With DFT (PBEsol), we obtain for monoclinic Ge3SiO8 (P2/m, #10) a min. optical phonon freq. at Γ (imag. as negative) of 164.6 1/cm, an average linear thermal expansion coefficient at 300 K of 5.215 10⁻⁶/K, an average Grüneisen parameter at 300 K of 1.220, a heat capacity at 300 K under constant pressure of 200.4 J/(mol K) and an entropy (298.15 K) of 156.6 J/(mol K).

With r2SCAN meta-GGA, we obtain for orthorhombic Cu2Zn4Al (Cmmm, #65) a formation energy relative to the convex hull of 69 meV atom⁻¹, an E_coh of 2.52 eV per atom, a D(E_F) of 0.20 per eV per atom, a bare electronic specific heat coefficient γ of 3.22 mJ/(mol K²) and a density of 7.35 g/cm^3.

Calculations on RaNbO3 (Pm-3m) with r2SCAN meta-GGA yield a formation energy relative to the convex hull of 0.0 meV atom⁻¹, an E_coh of 6.30 eV per atom, a D(E_F) of 0.26 per eV per atom, a bare electronic specific heat coefficient γ of 3.05 mJ/(mol K²), a density of 8.56 g/cm^3 and a formation energy per atom including spin-orbit coupling of -3.012 eV per atom.

Calculations on tetragonal BaFeRhAs2 (I-4m2, #119) with r2SCAN meta-GGA yield a formation energy relative to the convex hull of 39 meV atom⁻¹, an E_coh of 4.35 eV per atom, a D(E_F) of 0.72 per eV per atom, a bare electronic specific heat coefficient γ of 8.50 mJ/(mol K²) and a density of 6.91 g/cm^3.

With r2SCAN meta-GGA, we obtain for Sc6SiS4 (Cmcm) a formation energy relative to the convex hull of 18 meV atom⁻¹, an E_coh of 5.42 eV per atom, a D(E_F) of 0.55 per eV per atom, a bare electronic specific heat coefficient γ of 14.3 mJ/(mol K²) and a density of 3.45 g/cm^3.

With r2SCAN meta-GGA, we obtain for tetragonal ScRh2Sn (I4/mmm, #139) a formation energy relative to the convex hull of 0.0 meV atom⁻¹, an E_coh of 5.48 eV per atom, a D(E_F) of 0.30 per eV per atom, a bare electronic specific heat coefficient γ of 2.80 mJ/(mol K²), a density of 9.37 g/cm^3 and a formation energy per atom including spin-orbit coupling of -0.937 eV per atom.

With r2SCAN+rVV10, we obtain for TmBi (Fm-3m) (remark: 4f levels left out) a formation energy relative to the convex hull of 0.0 meV atom⁻¹, a D(E_F) of 0.11 per eV per atom, a bare electronic specific heat coefficient γ of 0.54 mJ/(mol K²), a density of 10.56 g/cm^3 and a formation energy per atom including spin-orbit coupling of -1.024 eV per atom.

Calculations on La4Ru2Ag5 (P2/m) with r2SCAN meta-GGA yield a formation energy relative to the convex hull of 50 meV atom⁻¹, an E_coh of 4.10 eV per atom, a D(E_F) of 0.52 per eV per atom, a bare electronic specific heat coefficient γ of 13.5 mJ/(mol K²) and a density of 8.01 g/cm^3.

Calculations on monoclinic CoPd5Se12 (C2/m, #12) with r2SCAN+rVV10 yield a formation energy relative to the convex hull of 21 meV atom⁻¹, an E_coh of 3.62 eV per atom, a D(E_F) of 0.17 per eV per atom, a bare electronic specific heat coefficient γ of 7.0 mJ/(mol K²) and a density of 6.93 g/cm^3.

With r2SCAN meta-GGA, we obtain for tetragonal SrIn4Sn4 (P42/nmc, #137) a formation energy relative to the convex hull of 131 meV atom⁻¹, an E_coh of 2.81 eV per atom, a D(E_F) of 0.18 per eV per atom, a bare electronic specific heat coefficient γ of 3.78 mJ/(mol K²), a density of 6.34 g/cm^3 and a formation energy per atom including spin-orbit coupling of -0.096 eV per atom.

With r2SCAN meta-GGA, we obtain for rhombohedral GaAlTe3 (R3c, #161) a min. optical phonon freq. at Γ (imag. as negative) of 52.42 1/cm, an average linear thermal expansion coefficient at 300 K of 14.23 10⁻⁶/K, an average Grüneisen parameter at 300 K of 1.640, a heat capacity at 300 K under constant pressure of 122.65 J/(mol K) and an entropy (298.15 K) of 203.70 J/(mol K).

Calculations on cubic TiNiZn3 (Pm-3m, #221) with r2SCAN meta-GGA yield a formation energy relative to the convex hull of 19 meV atom⁻¹, an E_coh of 3.02 eV per atom, a D(E_F) of 0.39 per eV per atom, a bare electronic specific heat coefficient γ of 4.55 mJ/(mol K²) and a density of 7.36 g/cm^3.

Calculations on Ti2FeCoPt2Al2 (P-4m2) with r2SCAN meta-GGA yield a formation energy relative to the convex hull of 0.0 meV atom⁻¹, an E_coh of 5.48 eV per atom, a D(E_F) of 0.36 per eV per atom, a bare electronic specific heat coefficient γ of 6.88 mJ/(mol K²), a density of 9.74 g/cm^3 and a formation energy per atom including spin-orbit coupling of -0.818 eV per atom.

With PBEsol+DMFT, we obtain for tetragonal ZrMoNi2Si4 (P4mm, #99) a Sommerfeld coefficient of 15.144 mJ/(mol K²).

With PBEsol+DMFT, we obtain for cubic Ta3Ni (Pm-3n, #223) a Sommerfeld coefficient of 8.076 mJ/(mol K²).

With PBEsol+DMFT, we obtain for tetragonal Mn2Ir3Zn (P4/mmm, #123) (remark: not the ground state) a Sommerfeld coefficient of 32.646 mJ/(mol K²).

With r2SCAN meta-GGA, we obtain for orthorhombic Ca4CuAgN2 (Amm2, #38) a formation energy relative to the convex hull of 61 meV atom⁻¹, an E_coh of 3.71 eV per atom, a D(E_F) of 0.11 per eV per atom, a bare electronic specific heat coefficient γ of 2.08 mJ/(mol K²) and a density of 3.80 g/cm^3.

Calculations on orthorhombic Sc2NiGe6 (Cmmm, #65) with r2SCAN, harmonic yield a high-to-low edge ratio of the lowest-lying vibrational band gap at the r2SCAN level (1 if no gap opens) of 1, a zero-point energy (ZPE) calculated with r2SCAN of 31.1 meV atom⁻¹ and a lattice vibrational entropy (r2SCAN, T = 298 K) of 293.4 J/(mol K).

With r2SCAN meta-GGA, we obtain for monoclinic Ca3Pd4Bi2 (C2/m, #12) a formation energy relative to the convex hull of 78 meV atom⁻¹, an E_coh of 3.73 eV per atom, a D(E_F) of 0.26 per eV per atom, a bare electronic specific heat coefficient γ of 5.49 mJ/(mol K²), a density of 7.52 g/cm^3 and a formation energy per atom including spin-orbit coupling of -0.675 eV per atom.

Calculations on tetragonal BaYbF4 (I41/amd, #141) with r2SCAN, quasi-harmonic to first order, at constant pressure, with the electrons' part, if any yield a heat capacity at constant pressure at 300 K (r2SCAN) of 144.0 J/(mol K).

With r2SCAN+rVV10, we obtain for amorphous Ta65Zr27Si8 oxide (remark: a learned potential made the glass) a lattice vibrational entropy at 300 K of 2.35 k_B per atom and a phonon zero-point energy of 73.4 meV atom⁻¹.

Calculations on MoAlB MAB phase with r2SCAN meta-GGA yield an electron–phonon coupling constant λ of 0.22, a Σλ_ν/λ for the three lowest phonon branches (ν = 1–3) of 30 %, a SC transition temperature (Tc) of 0.00 K, a superconducting Tc from anisotropic theory of 0.00 K, a phonon-enhanced Sommerfeld coefficient of 2.0 mJ/(K² mol of formula units) and a N_↑(E_F) + N_↓(E_F) of 0.23 per eV per atom. When it is measured, the Sommerfeld coefficient is 1.941 mJ/(mol K²) (from the low-temperature heat capacity, on a polycrystal).

With r2SCAN meta-GGA, we obtain for tetragonal YZrMn4Ge4 (P4/mmm, #123) a formation energy relative to the convex hull of 58 meV atom⁻¹, an E_coh of 4.31 eV per atom, a D(E_F) of 0.49 per eV per atom, a bare electronic specific heat coefficient γ of 11.5 mJ/(mol K²) and a density of 6.66 g/cm^3.

Calculations on rhombohedral Ba2SrRe2O9 (R-3m, #166) with r2SCAN meta-GGA yield a formation energy relative to the convex hull of 0.0 meV atom⁻¹, an E_coh of 5.84 eV per atom, a D(E_F) of 0.30 per eV per atom, a bare electronic specific heat coefficient γ of 9.8 mJ/(mol K²), a density of 7.66 g/cm^3 and a formation energy per atom including spin-orbit coupling of -2.514 eV per atom.

Calculations on tetragonal Y3Bi2As (I4/mmm, #139) with r2SCAN+rVV10 yield a formation energy relative to the convex hull of 51 meV atom⁻¹, an E_coh of 4.85 eV per atom, a D(E_F) of 0.12 per eV per atom, a bare electronic specific heat coefficient γ of 1.62 mJ/(mol K²), a density of 7.27 g/cm^3 and a formation energy per atom including spin-orbit coupling of -1.311 eV per atom.

Calculations on hexagonal IrCo (P-6m2, #187) with PBEsol+DMFT yield a Sommerfeld coefficient of 20.22 mJ/(mol K²).

With r2SCAN meta-GGA, we obtain for Cu3TaTeS3 (R3m) a vibrational entropy at 50 K of 33.6 J/(mol K), a vibrational entropy at 100 K of 95.2 J/(mol K), a vibrational entropy at 200 K of 196.8 J/(mol K), a vibrational entropy at 298 K of 267.2 J/(mol K), a vibrational entropy at 600 K of 400.0 J/(mol K) and a vibrational entropy at 1000 K of 500.8 J/(mol K).

Calculations on hexagonal Pd3Al (P63/mmc, #194) (fixed Ag3Al cell) with PBEsol+DMFT yield a Sommerfeld coefficient of 3.320 mJ/(mol K²).

Calculations on ScZr3MoTc7 (P3m1) with a learned potential, harmonic, on a structure that the potential relaxed and DFT didn't yield an edge ratio ν_high/ν_low of the lowest-lying vibrational band gap predicted by an ML potential (1 for a gapless spectrum) of 1, a zero-point energy from a machine-learned potential of 31.0 meV atom⁻¹ and a S_vib (298 K, MLIP) of 391 J/(mol K).

With r2SCAN meta-GGA, we obtain for sternbergite (AgFe2S3) (Cmce) a constant-volume heat capacity at 50 K of 42.6 J/(mol K), a constant-volume heat capacity at 100 K of 81.0 J/(mol K), a constant-volume heat capacity at 200 K of 121.2 J/(mol K), a constant-volume heat capacity at 298 K of 135.0 J/(mol K), a constant-volume heat capacity at 600 K of 145.8 J/(mol K) and a constant-volume heat capacity at 1000 K of 148.2 J/(mol K).

Calculations on tetragonal SrNiN (P42/mmc, #131) with r2SCAN, harmonic yield a high-to-low edge ratio of the lowest-lying vibrational band gap at the r2SCAN level (1 if no gap opens) of 1.05, a zero-point energy (ZPE) calculated with r2SCAN of 53.5 meV atom⁻¹ and a lattice vibrational entropy (r2SCAN, T = 298 K) of 75.9 J/(mol K).

Calculations on tetragonal La2Ni2SnSiC2 (P4mm, #99) with PBEsol+DMFT yield a Sommerfeld coefficient of 10.032 mJ/(mol K²).